First-principles data

Pb3SiO8 in Immm was studied in DFT (LDA) (remark: doubtful: it includes the strain energy of another functional's geometry), where its energy of mixing from PbO2 and SiO2 in the P42/mnm structure equals 117.8 meV/atom.
CsGe2SiP3 in Pmc2_1 was studied in DFT-r2SCAN, where its electronic permittivity equals 6.94.
CrLi2Cl4 in C2/c was studied in r²SCAN+U fit to orders, where its magnon bandwidth by the fit to orders equals 3 meV, its Curie-Weiss temperature by the fit to orders equals -15 K, its magnon speed by the fit to orders equals 1.4 km/s and its mean-field Néel temperature by the fit to orders equals 19 K.
titanium monohydride in Cccm was studied in DFT-r2SCAN, where its volume equals 10 Å³/atom.
FeCsO2 in Cc (transition: Curie) was studied in r²SCAN disordered spins, mean field, where its mean-field Curie temperature from disordered spins equals 1818 K.
WMg3N4 in Pmn2_1 was studied in DFT-r2SCAN, where its volume equals 13 Å³/atom.
wolframite-type scandium orthotantalate was studied in DFT-r2SCAN, where its electronic permittivity by r2SCAN equals 4.66.
calcium-intercalated graphite (CaC6) was studied in DFT-r2SCAN, where its density equals 2.57 g/cm³, its energy above competing phases equals 37 meV/atom, its cohesive energy equals 6.89 eV/atom and its states at Fermi level equals 0.20 per eV per atom.
Experiment gives SrCrO3 (tetragonal perovskite, P4/mmm) an ordered moment of 0.8 μB (for Cr, minority tetragonal phase). strontium chromite in P4/mmm was studied in DFT-r2SCAN, where its largest atomic moment equals 1.55 μB, its magnetisation equals 0.00 T, its size of the spin polarisation at Fermi level equals 0.0 % and its lead of parallel spins over the best other order equals -82 meV per magnetic atom.
Cd3InGaO6 in R3m was studied in SevenNet-l3i5 (machine-learned potential), where its formation energy equals -1.2 eV/atom.
MgZn2O3 in P3m1 (+1.5% uniaxial strain along [0001], other dimensions held) was studied in DFT-PBEsol, where its mean distance to the nearest neighbour equals 1.978 Å, its shortest distance from Mg to its first shell of neighbours equals 1.970 Å and its longest distance from Mg to its first shell of neighbours equals 1.992 Å.
AlGaInN3 in P3m1 (under biaxial strain of -1.6% in the (0001) plane) was studied in LAK, where its energy relative to the unstrained cell equals 7.822 meV/atom and its mean in-plane stress, positive in tension equals -6.084 GPa.
Within r²SCAN, Reuss's bound at 300 K, NiNbB2 in Pnma is found to have a Reuss bulk modulus at 300 K by r2SCAN of 273.9 GPa.
Within DFT-PBEsol, Mg2SrN2 in P-3m1 (under biaxial strain of -0.8% in the (0001) plane) is found to have a longitudinal speed of sound in a polycrystal of 7.273 km/s, a transverse speed of sound in a polycrystal of 4.411 km/s and an elastic Debye temperature of 601.2 K.
ordered Ga0.25Al0.75As in R3m was studied in PET-OMAD-S (machine-learned potential), where its shear modulus (Hill average) equals 36.32 GPa, its Young's modulus (Hill average) equals 92.19 GPa, its elastic constant C11 equals 122.9 GPa, its elastic constant C12 equals 42.68 GPa, its elastic constant C13 equals 34.23 GPa and its elastic constant C33 equals 130.5 GPa.
As measured, Be2SiO4 (R-3) has a volume of 8.85 Å³/atom (diffraction). beryllium orthosilicate in I-42d was studied in DFT-r2SCAN, where its volume equals 8 Å³/atom.
Be4KP3 in P4/mmm was studied in DFT-HSE06, where its computed band gap equals 1.3 eV.
Within DFT-r2SCAN, magnesium thioindate in Imma is found to have a computed band gap of 1.5 eV.
Within DFT-PBEsol, Ga2ZnPt2Si in P-4m2 is found to have a formation energy of -0.5 eV/atom.
Within DFT-PBE, the (110) full-Heusler VRu2Si surface is found to have a work function of 4.6 eV.
Within DFT-r2SCAN, TiY2GeO7 in Cm is found to have a density of 4.30 g/cm³ and a cohesive energy of 6.56 eV/atom.
Within DFT-r2SCAN, SnSi5 in I-4m2 (under biaxial strain of +3% in the (001) plane, other dimensions fixed) is found to have a mean distance to the nearest neighbour of 2.458 Å, a shortest distance from Si to its first shell of neighbours of 2.430 Å and a longest distance from Si to its first shell of neighbours of 2.593 Å.
Within DFT-PBEsol, AlBeB in F-43m is found to have a rise of pressure for each kelvin at fixed volume and 300 K by PBEsol of 3.68 MPa/K and an absolute value of the mean linear thermal expansion at 300 K by PBEsol of 8.9 10⁻⁶/K.
Within r²SCAN+rVV10, ThSbSe in P4/nmm is found to have a share of sunlight that a flat surface absorbs of 52 %, a plasmonic quality −ε1/ε2 at 1064 nm of 0.77, a reflectance at 1064 nm of 63 %, a transmittance of daylight through a film 10 nm thick of 51 %, a contrast of the reflectance between polarisations at 1064 nm of 44 points and a ratio of the second-greatest to the greatest of the three principal plasma energies of 1.